alpha-quartz silica, substitutional C on the O site adjacent to substitutional S on the O site (C(O)–S(O)) / r2SCAN (remark: C_O–S_O(+3) may not be converged; the host may rearrange around C_O–S_O(+2)) / (+3/+2) charge transition level above the VBM: -0.60 eV
trigonal BaSbAsO6 (#149), at 300 K / r2SCAN / phonon frequency below which 50% of the heat is carried: 71 cm^-1 / phonon frequency below which 90% of the heat is carried: 225 cm^-1
monoclinic WScN3 (#11) / r2SCAN / cell volume per atom: 13.9 Å3/atom
rhombohedral Lu2NO (#166) / BEEF-vdW / average DOS within approximately ±0.4 eV of the Fermi level: 0.228 states/eV per atom
cubic Ag4SbBi (#216) / PET-OMAD-S (machine-learned potential) / ΔE_f: 0.07 eV per atom
trigonal TlRbB2Cl8 (#147) / r²SCAN shifted to the HSE06 gap with spin–orbit coupling / RI at 589 nm (polarization ⊥ c): 1.75 / refractive index along the c axis at 589 nm: 1.74
trigonal AgInB2F8 (#147) / r2SCAN / average Bader volume per Ag atom: 21.0 Å^3 / average Bader volume per In atom: 28.4 Å^3 / average Bader volume per B atom: 1.0 Å^3 / average Bader volume per F atom: 15.6 Å^3
orthorhombic MgSrBaSbAs (#36) / r²SCAN+rVV10 / G: 21.9 GPa / Young modulus: 54.9 GPa / Poisson ratio: 0.25 / ρ_calc: 4.47 g/cm³ / hydrostatic bulk modulus: 36.8 GPa / universal anisotropy factor A_U: 0.44
cubic PbWO4 (#198) / optB86b-vdW / effective mass of electrons: 3.20 m_e
hexagonal AlTaB4 (#191) / r2SCAN / Al quadrupolar coupling constant C_Q (absolute value): 3.26 MHz / highest pure quadrupole resonance frequency of aluminum: 0.979 MHz / main component V_zz of the EFG tensor at B: 0.65 ×10²¹ V/m² / electric field gradient asymmetry η at the boron nucleus: 0.00 / B quadrupolar coupling constant C_Q (absolute value): 0.638 MHz / highest pure quadrupole resonance frequency of boron: 0.319 MHz
rhombohedral Zn3Ni4Mn (#166) / r2SCAN / unscreened Drude plasma frequency ħω_p: 5.96 eV / minimum Drude plasma frequency over polarization directions: 5.71 eV / lowest plasmon frequency: 14.38 eV / plasmonic quality factor −ε_1/ε_2 at 633 nm: 0.28 / solar absorptance of an opaque sample: 38 % / luminous transmittance T_lum for a 10 nm thin film: 30 %
orthorhombic IrFeV6 (#38) / r2SCAN / unsigned on-site spin magnetic moment (V, w/ SOC): 0.57 Bohr magnetons / unsigned on-site spin magnetic moment (Fe, w/ SOC): 1.87 Bohr magnetons / total m_s (with SOC): 0.80 μB per formula unit
SrGdAuSe3 (Cmcm) / r²SCAN+rVV10 / cell volume per atom: 25.3 Å3/atom
tetragonal Fe2AgSbTe4 (#121) / r2SCAN (remark: not the ground state) / shear sound speed (polycrystalline): 1.404 km/s / Debye temperature derived from elastic moduli: 148.7 K
NaBa4Bi3O (I4/mcm) / r²SCAN+rVV10 / average Bader volume per Na atom: 12.3 Å^3 / average Bader volume per Ba atom: 30.3 Å^3 / average Bader volume per Bi atom: 57.3 Å^3 / average Bader volume per O atom: 19.2 Å^3
tetragonal ZnCoSrGe2 (#119) / r²SCAN with spin–orbit coupling / μ_orb of Co (spins ∥ c): 0.108 Bohr magnetons
hexagonal ZnSe (zinc selenide) (#186) / r2SCAN (remark: without LO-TO splitting) / top zone-centre optical mode: 246 cm^-1 [experiment: ZnSe (zinc blende, F-43m): highest zone-centre phonon = 205 cm⁻¹ (powder, 300 K, Raman scattering)]
tetragonal Y4Sr4Ba (#139) / SevenNet-l3i5 (machine-learned potential) / stiffness matrix element C44: 10.69 GPa / Hill-averaged Poisson ratio: 0.362 / longitudinal acoustic velocity (polycrystalline average): 2.800 km/s / shear sound speed (polycrystalline): 1.301 km/s / Debye temperature derived from elastic moduli: 125.0 K
B3GaAlSb5 (R3m) / PBEsol / lowest optical phonon frequency at Γ (imaginary shown as negative): 38.30 cm^-1
rhombohedral Al2Mo4WTa(11-20) surface (#166), 6.6 Å film / PET-MAD-S 1.6 (machine-learned potential) / specific surface energy: 2.53 J/m2
monoclinic ordered GeTe0.75Se0.25 (#13) / r²SCAN+rVV10 / ρ_calc: 6.04 g/cm³ / energy relative to the most stable decomposition products: 60 meV atom⁻¹ / E_coh: 3.36 eV per atom
monoclinic Al2Na2Te3S (#5) / HSE06 / theoretical lowest direct bandgap: 3.29 eV / theoretical energy gap including spin-orbit interaction: 3.15 eV / theoretical minimum vertical band gap in the presence of SOC: 3.15 eV
triclinic MnHg2TlCl8 (#2) / r²SCAN+U+rVV10 / Néel temperature T_N: 2.3 K / T_ord (mean field): 3.5 K / Θ_CW: -4.2 K / magnon bandwidth: 0.50 meV / max. magnon speed: 0.45 km/s / lowest magnon propagation speed: 0.10 km/s
melt-quenched amorphous Al28.57Mg14.29O57.14, O vacancy defect (Vac(O)), mean over sites, Fermi level at the valence band's top, against O2 molecules / HSE06 (remark: this method failed its lab check; a learned potential made the glass) / formation energy E^f[X^q] at q = +2: -1.14 eV / formation energy E^f[X^q] at q = +1: 2.80 eV / formation energy E^f[X^q] at q = 0: 6.12 eV / formation energy E^f[X^q] at q = -1: 11.56 eV / formation energy E^f[X^q] at q = -2: 16.63 eV